{"compound": "Ba3CaSb2O6", "space_group": "P-3m1", "method": "r2SCAN", "states at the Fermi level [per eV per atom]": 0.26}
{"compound": "wurtzite ZnO", "space_group": "P63mc", "system": "Cu on Zn's site", "method": "HSE06", "net spin moment (charge +1) [μB]": 2, "net spin moment (charge 0) [μB]": 1}
{"compound": "Cl6Ga2Zn", "space_group": "C2/c", "method": "r2SCAN+rVV10", "quadrupole coupling size (Ga) [MHz]": 52.1, "highest NQR line (Ga) [MHz]": 27.3}
{"compound": "BaLi2Se2", "space_group": "I4/mmm", "method": "r2SCAN", "lowest optical phonon at the zone centre (negative if imaginary) [cm⁻¹]": 67.34, "mean lattice thermal conductivity at 300 K [W/(m K)]": 2.898, "lattice thermal conductivity across the c axis at 300 K [W/(m K)]": 3.167, "lattice thermal conductivity along the c axis at 300 K [W/(m K)]": 2.359, "mean lattice thermal conductivity at 300 K with a single isotope of each element [W/(m K)]": 3.050}
{"compound": "Se2Sn", "space_group": "Fd-3m", "experimental value": "Se2Sn (1T, CdI2-type, P-3m1): Debye temperature = 180 K (powder, calorimetric, low-temperature heat capacity)", "method": "r2SCAN+rVV10", "bulk over shear modulus": 1.59, "longitudinal sound speed [km/s]": 3.57, "transverse sound speed [km/s]": 2.09, "mean sound speed [km/s]": 2.32, "Debye temperature [K]": 231, "minimum lattice thermal conductivity [W/(m K)]": 0.48}
{"compound": "Li2Ti3O7", "space_group": "P21/m", "system": "at 300 K", "method": "r2SCAN", "median speed (heat carriers along the best direction) [km/s]": 3.2, "median lifetime (heat carriers along the best direction) [ps]": 3.7}
{"compound": "N3Pu2Tc", "space_group": "Immm", "method": "r2SCAN", "sizes of spin moments (with spin-orbit coupling, Pu) [μB]": 3.63}
{"compound": "rutile-type CrO2", "experimental value": "volume = 9.50 Å³/atom (diffraction)", "method": "BEEF-vdW", "volume [Å³/atom]": 9.8}
{"compound": "BiHfTi3", "space_group": "C2/m", "method": "r2SCAN", "mean Bader basin volume (Hf) [Å³]": 21.8, "mean Bader basin volume (Ti) [Å³]": 16.0, "mean Bader basin volume (Bi) [Å³]": 31.4}
{"compound": "Cd3Mg2Se4Te", "space_group": "R3m", "method": "BEEF-vdW", "hole mass (harmonic mean over directions) [m_e]": 0.289}
{"compound": "Nb4NiSe8", "space_group": "P6_3/mmc", "method": "HSE06", "calculated least direct gap [eV]": 0.30}
{"compound": "Al4CuRu2", "space_group": "I4/mmm", "method": "r2SCAN+rVV10", "density of states within about 0.2 eV of the Fermi level [states/eV per atom]": 0.406}
{"compound": "Br8In3Na3Pb", "space_group": "R-3m", "method": "r2SCAN+rVV10", "formation energy [eV/atom]": -1.18}
{"compound": "CuB2O4", "space_group": "I-42d", "method": "r2SCAN", "net magnetic moment [μB/atom]": 0.10}
{"compound": "tetragonal TaP (001) grown on hexagonal AuSn (10-11)", "method": "r2SCAN+rVV10", "shortest distance across [Å]": 2.80}
{"compound": "Pb7S8Sn", "space_group": "P4/mmm", "method": "r2SCAN0", "remark": "doubtful: the k-mesh, or the interpolation on it, may be too coarse", "calculated smallest direct gap [eV]": 1.198}
{"compound": "Al3AsSb2Se3Zn3", "space_group": "Cm", "method": "HSE06", "mean distance from As to its 4 nearest neighbours [Å]": 2.449, "mean distance from Sb to its 4 nearest neighbours [Å]": 2.613}
{"compound": "BiPd2Sb", "space_group": "Pbcm", "method": "r2SCAN", "electrons per atom (filled shells, Sb 5s)": 1.7, "band centre from the Fermi level (filled shells, Sb 5s) [eV]": -9.67, "electrons per atom (filled shells, Sb 5p)": 3.2, "band centre from the Fermi level (filled shells, Sb 5p) [eV]": -3.64}
{"compound": "C8H9CoNO6", "space_group": "P-1", "system": "(010) face, top layer H, then H, O and H", "method": "r2SCAN+rVV10", "moment within spheres of topmost atoms (Co) [μB]": 2.53}
{"compound": "AcCeK2O4", "space_group": "P2/m", "method": "r2SCAN+U", "calculated band gap [eV]": 1.39}
{"compound": "K2NiF4-type Rb2MgF4", "space_group": "I4/mmm", "system": "+3% uniaxial strain along [100], other dimensions held", "method": "DD-PBE0", "remark": "doubtful: the differences between the cells may be largely numerical noise or rounding", "calculated smallest direct gap [eV]": 11.96}
{"compound": "ZnAl2O4 (001) covered by Pd (111)", "method": "r2SCAN+rVV10 with HSE06 band edges", "electron barrier [eV]": 3.23}
{"compound": "FeGe2Sr", "space_group": "P2_1/m", "method": "r2SCAN", "formation energy [eV/atom]": -0.32}
{"compound": "HKO", "space_group": "P2_1/c", "system": "CB electrons", "method": "r2SCAN + spin-orbit coupling", "Seebeck coefficient at 600 K (doping 1e+18 per cm³) [μV/K]": -485, "Seebeck coefficient at 600 K (doping 1e+19 per cm³) [μV/K]": -289, "Seebeck coefficient at 600 K (doping 1e+20 per cm³) [μV/K]": -117}